Computed values

At the r²SCAN level, trigonal Ba3MgSi2O8 (space group P-3) shows a vibrational entropy (50 K) of 31 J/(mol K), a vibrational entropy (100 K) of 95 J/(mol K), a vibrational entropy (200 K) of 214 J/(mol K), a vibrational entropy (298 K) of 309 J/(mol K), a vibrational entropy (600 K) of 514 J/(mol K) and a vibrational entropy (1000 K) of 682 J/(mol K).
According to r²SCAN, orthorhombic CaNb2O4 (space group Pbcm) has a vibrational entropy (50 K) of 2.8 J/(mol K), a vibrational entropy (100 K) of 17.5 J/(mol K), a vibrational entropy (200 K) of 63.7 J/(mol K), a vibrational entropy (298 K) of 109.2 J/(mol K), a vibrational entropy (600 K) of 213.5 J/(mol K) and a vibrational entropy (1000 K) of 298.2 J/(mol K).
At the r²SCAN level, Mg7SiN6 (space group Ibam) shows a vibrational entropy (50 K) of 4 J/(mol K), a vibrational entropy (100 K) of 32 J/(mol K), a vibrational entropy (200 K) of 120 J/(mol K), a vibrational entropy (298 K) of 207 J/(mol K), a vibrational entropy (600 K) of 410 J/(mol K) and a vibrational entropy (1000 K) of 578 J/(mol K).
At the r²SCAN level, RbScCr2O8 (space group C2/m) shows a vibrational entropy (50 K) of 42 J/(mol K), a vibrational entropy (100 K) of 102 J/(mol K), a vibrational entropy (200 K) of 205 J/(mol K), a vibrational entropy (298 K) of 286 J/(mol K), a vibrational entropy (600 K) of 458 J/(mol K) and a vibrational entropy (1000 K) of 601 J/(mol K).
At the r²SCAN level, tetragonal Cu8O7 (space group I-4m2) shows a vibrational entropy (50 K) of 30 J/(mol K), a vibrational entropy (100 K) of 100 J/(mol K), a vibrational entropy (200 K) of 236 J/(mol K), a vibrational entropy (298 K) of 345 J/(mol K), a vibrational entropy (600 K) of 576 J/(mol K) and a vibrational entropy (1000 K) of 760 J/(mol K).
According to r²SCAN, tetragonal Ag2HgGeS4 (space group I-42m) has a vibrational entropy (50 K) of 72.0 J/(mol K), a vibrational entropy (100 K) of 140.0 J/(mol K), a vibrational entropy (200 K) of 242.4 J/(mol K), a vibrational entropy (298 K) of 313.6 J/(mol K), a vibrational entropy (600 K) of 447.2 J/(mol K) and a vibrational entropy (1000 K) of 548.0 J/(mol K).
At the r²SCAN+rVV10 level, orthorhombic BaLaAgTe2S (space group Cmcm) shows a vibrational entropy (50 K) of 46.2 J/(mol K), a vibrational entropy (100 K) of 114.6 J/(mol K), a vibrational entropy (200 K) of 206.4 J/(mol K), a vibrational entropy (298 K) of 263.4 J/(mol K), a vibrational entropy (600 K) of 366.6 J/(mol K) and a vibrational entropy (1000 K) of 442.8 J/(mol K).
According to r²SCAN+rVV10, 2H-WTe2 (space group P63/mmc) has a vibrational entropy (50 K) of 14.1 J/(mol K), a vibrational entropy (100 K) of 41.1 J/(mol K), a vibrational entropy (200 K) of 83.1 J/(mol K), a vibrational entropy (298 K) of 111.0 J/(mol K), a vibrational entropy (600 K) of 162.0 J/(mol K) and a vibrational entropy (1000 K) of 200.1 J/(mol K). As measured, WTe2 (Pmn21) has a standard entropy of 132.7 J/(mol K) (298.15 K, adiabatic calorimetry).
According to r²SCAN, L12 Cu3Au has a vibrational entropy (50 K) of 16.4 J/(mol K), a vibrational entropy (100 K) of 52.8 J/(mol K), a vibrational entropy (200 K) of 110.0 J/(mol K), a vibrational entropy (298 K) of 147.2 J/(mol K), a vibrational entropy (600 K) of 215.2 J/(mol K) and a vibrational entropy (1000 K) of 266.0 J/(mol K). Measurements on it find a standard entropy of 37.15 J/(mol K) for Cu0.75Au0.25 (S(298.15 K) - S(0) from isothermal calorimetry).
At the r²SCAN level, rhombohedral Sr2Hf7O16 (space group R-3) shows a vibrational entropy (50 K) of 32 J/(mol K), a vibrational entropy (100 K) of 127 J/(mol K), a vibrational entropy (200 K) of 332 J/(mol K), a vibrational entropy (298 K) of 508 J/(mol K), a vibrational entropy (600 K) of 885 J/(mol K) and a vibrational entropy (1000 K) of 1188 J/(mol K).
At the r²SCAN level, orthorhombic UTiNb2O10 (space group Fddd) shows a vibrational entropy (50 K) of 24 J/(mol K), a vibrational entropy (100 K) of 80 J/(mol K), a vibrational entropy (200 K) of 197 J/(mol K), a vibrational entropy (298 K) of 293 J/(mol K), a vibrational entropy (600 K) of 500 J/(mol K) and a vibrational entropy (1000 K) of 669 J/(mol K).
At the r²SCAN+U level, tetragonal SrCrF4 (space group I4/mcm) shows a vibrational entropy (50 K) of 13.2 J/(mol K), a vibrational entropy (100 K) of 46.8 J/(mol K), a vibrational entropy (200 K) of 111.0 J/(mol K), a vibrational entropy (298 K) of 160.2 J/(mol K), a vibrational entropy (600 K) of 257.4 J/(mol K) and a vibrational entropy (1000 K) of 331.8 J/(mol K).